DFT results

With DFT (LDA), we obtain for LiHgBiF6 (P3) (+0.5% uniaxial strain along [0001]) a theoretical minimum vertical band gap of 3.768 eV. Experimentally, GaTe0.5Se0.5 (alloy, monoclinic, C2/m) has a band gap of 1.8 eV (nanostructure, photoluminescence). Calculations on ordered GaTe$_{0.5}$Se$_{0.5}$ (P$\bar{6}$m2) with PBEsol+D3 yield a theoretical minimum vertical band gap of 0.175 eV. Calculations on Cd$_3$Hg$_2$S$_4$Te (Imm2) (under 1 GPa pressure) with DFT-HSE06 yield a theoretical minimum vertical band gap of 0.751 eV. With DFT-HSE06, we obtain for AlO (Immm) a theoretical minimum vertical band gap of 3.175 eV. Calculations on H$_2$MgF$_4$ (C2/m) with HSE06+D3(BJ) yield a theoretical minimum vertical band gap of 8.869 eV. With N12-SX, we obtain for MgTlSb (P4/nmm) a theoretical minimum vertical band gap of 1.157 eV. Calculations on In$_2$Ga$_2$AlN$_5$ (Imm2) with DFT-HSE06 yield a theoretical minimum vertical band gap of 1.796 eV. Calculations on a (100) slab of ordered MgSe$_{0.8}$Te$_{0.2}$ (I$\bar{4}$m2) (6.4 Å slab) with DFT-HSE06 yield a theoretical minimum vertical band gap of 2.886 eV. Calculations on LiHF$_2$ (R$\bar{3}$m) with DFT-PBEsol yield a theoretical minimum vertical band gap of 8.323 eV. With TASK, we obtain for Y$_6$SiC$_2$I$_6$ (C2/m) a theoretical minimum vertical band gap of 1.262 eV. With DD-PBE0, we obtain for YTlSe2 (P63/mmc) (+1% biaxial strain in the (0001) plane) a theoretical minimum vertical band gap of 2.755 eV. Calculations on K$_2$TlAsCl$_6$ (R3) ((11$\bar{2}$0)-plane biaxial strain: +1.6%) with DFT-r2SCAN yield a theoretical minimum vertical band gap of 2.505 eV.